When LaPt3B (Imma) is calculated with r2SCAN, the calculated band gap with spin-orbit coupling is 0.00 eV. We ran HSE06 on BaZrO3 (R-3c) and found that its calculated band gap with spin-orbit coupling is 4.67 eV. Measurements on BaZrO3 (cubic perovskite, Pm-3m) find a band gap of 5.33 eV. We ran HSE06 on Sc5Sb4As (I4/mmm, No. 139) and found that its calculated band gap with spin-orbit coupling is 0.00 eV. When IrRh3La2 (R-3m, No. 166) is calculated with r2SCAN, the calculated band gap with spin-orbit coupling is 0.00 eV. When AmMn2Sr3O8 (Amm2, No. 38) is calculated with r²SCAN+U, the calculated band gap with spin-orbit coupling is 0.00 eV. When a random mixed crystal of Cd0.25Zn0.75Se (P6_3mc, No. 186) is calculated with HSE06, the calculated band gap with spin-orbit coupling is 2.08 eV and the calculated gap bowing is 0.46 eV. When Cd0.25Zn0.75Se (alloy, F-43m) is measured, the band gap is 2.46 eV (film, 15 K, photoluminescence). When a random mixed crystal of MgW0.25Mo0.75O4 (P2/c, No. 13) is calculated with HSE06, the calculated band gap with spin-orbit coupling is 4.07 eV, the calculated least direct gap is 4.07 eV and the calculated gap bowing is 0.66 eV. When Ga3Nb4Ta (I4/mcm, No. 140) is calculated with r2SCAN, the calculated band gap with spin-orbit coupling is 0.00 eV. We ran r²SCAN+rVV10 on UCrTl2Se4 (P2/m, No. 10) and found that its calculated band gap with spin-orbit coupling is 0.00 eV. When Pt5HfSi (P4/mmm, No. 123) is calculated with HSE06, the calculated band gap with spin-orbit coupling is 0.00 eV. When PtRuMoV (Pmmm, No. 47) is calculated with r2SCAN, the calculated band gap with spin-orbit coupling is 0.00 eV. When Na2Au (I4/mcm) is calculated with r2SCAN, the calculated band gap with spin-orbit coupling is 0.00 eV.